{"compound": "AlB2-type YSi2(10-11) deposited on CuGaSe2(110)", "method": "r2SCAN+rVV10", "shortest film–substrate distance [angstrom]": 2.33, "interface dipole potential [eV]": -0.66}
{"compound": "monoclinic C8H6N2O3", "space_group": "P21/c, monoclinic", "method": "r2SCAN+rVV10", "number of 2p electrons per carbon atom in filled states": 2.5, "band center ε_2p − E_VBM of occupied C states [eV]": -5.43, "number of 1s electrons per hydrogen atom in filled states": 0.5, "band center ε_1s − E_VBM of occupied H states [eV]": -7.01, "number of 2p electrons per oxygen atom in filled states": 4.6, "band center ε_2p − E_VBM of occupied O states [eV]": -5.04}
{"compound": "orthorhombic KSc2F7", "space_group": "Cmmm, orthorhombic", "system": "holes", "method": "HSE06+SOC", "remark": "The holes are so heavy that they may hop rather than move in bands, which the calculation assumes", "thermopower at 900 K for a doping level of 1e+18 cm⁻³ [μV K⁻¹]": 913, "thermopower at 900 K for a doping level of 1e+19 cm⁻³ [μV K⁻¹]": 714, "thermopower at 900 K for a doping level of 1e+20 cm⁻³ [μV K⁻¹]": 516, "thermopower at 900 K for a doping level of 1e+21 cm⁻³ [μV K⁻¹]": 318}
{"compound": "orthorhombic Ru2P2Se", "space_group": "Pbcn, orthorhombic", "method": "r2SCAN+rVV10", "ρ [g/cm3]": 7.24, "decomposition energy (negative if stable) [meV/atom]": 265, "cohesive energy of the solid [eV/atom]": 5.05, "density of states at the Fermi level [per eV per atom]": 0.07}
{"compound": "beta″-MgAl3", "method": "PBEsol with the coupling to phonons", "electronic heat capacity coefficient γ_el [mJ/(mol K²)]": 4.81}
{"compound": "hexagonal ScFe3Si2", "space_group": "P6/mmm, hexagonal", "method": "r2SCAN meta-GGA", "incompressibility [GPa]": 151}
{"compound": "rhombohedral ordered Hg0.25Zn0.75S0.75Te0.25", "space_group": "R3m, rhombohedral", "method": "PET-MAD-S 1.6 (machine-learned potential)", "single-crystal elastic constant C44 [GPa]": 19.46, "Poisson's ratio (Hill)": 0.334, "polycrystalline P-wave velocity [km s⁻¹]": 4.011, "polycrystalline shear wave velocity [km s⁻¹]": 2.001, "Debye temperature from elastic constants [K]": 235.1}
{"compound": "rhombohedral Pb2BiI", "space_group": "R-3m, rhombohedral", "method": "PET-OMAD-S (machine-learned potential)", "arithmetic mean of the Voigt and Reuss shear moduli [GPa]": 11.50, "E_Hill [GPa]": 30.61, "single-crystal elastic constant C11 [GPa]": 48.69, "single-crystal elastic constant C12 [GPa]": 20.21, "single-crystal elastic constant C13 [GPa]": 25.60, "single-crystal elastic constant C33 [GPa]": 33.46}
{"compound": "S_Si at the C49-TiSi2(021)/Si(110) interface", "system": "0.6×10¹⁴ cm⁻²", "method": "r2SCAN meta-GGA", "remark": "another sort of site lies lower; an idealized interface; this method failed its lab check", "Δφ_Bn, doped minus clean interface [eV]": 0.00}
{"compound": "tetragonal BeZnGe2As4", "space_group": "I-4, tetragonal", "system": "antisite Be on the Ge sublattice, 2b lattice site, (x, y, z) = (0, 0, 0.5), growth limit where this defect forms most easily", "method": "r2SCAN with HSE06 band edges", "remark": "further charges may be stable", "formation energy with the Fermi level at midgap [eV]": 0.11}
{"compound": "tetragonal MgTaCo2", "space_group": "P4/mmm, tetragonal", "method": "r2SCAN meta-GGA", "incompressibility [GPa]": 116}
{"compound": "I-42d SiO2(001) on Fm-3m NaBr(100)", "method": "r2SCAN+rVV10", "shortest film–substrate distance [angstrom]": 2.16}
{"compound": "Rb3LiTl2F9", "space_group": "P-3m1", "method": "r2SCAN meta-GGA", "DOS at E_F with SOC [per eV per atom]": 0.10}
{"compound": "CaGe2O5", "space_group": "P-1", "system": "-2.25% biaxial strain in the (001) plane", "method": "PET-OMat-S (machine-learned potential)", "average volume per atom [Å3/atom]": 11.5, "measured": "unstrained CaGe2O5 (P-1): volume = 11.35 Å³/atom (diffraction)"}
{"compound": "hexagonal MgHf5", "space_group": "P-62m, hexagonal", "method": "r2SCAN meta-GGA", "interband contribution to ε_2 at 0.5 eV": 57, "interband contribution to ε_2 at 0.75 eV": 48, "interband contribution to ε_2 at 1 eV": 45, "interband contribution to ε_2 at 1.25 eV": 37, "interband contribution to ε_2 at 1.5 eV": 27, "interband contribution to ε_2 at 2 eV": 20}
{"compound": "triclinic C6H6B2O4F2", "space_group": "P-1, triclinic", "method": "r2SCAN+rVV10", "E_above_hull [meV/atom]": 270, "cohesive energy of the solid [eV/atom]": 5.25, "ρ [g/cm3]": 1.90}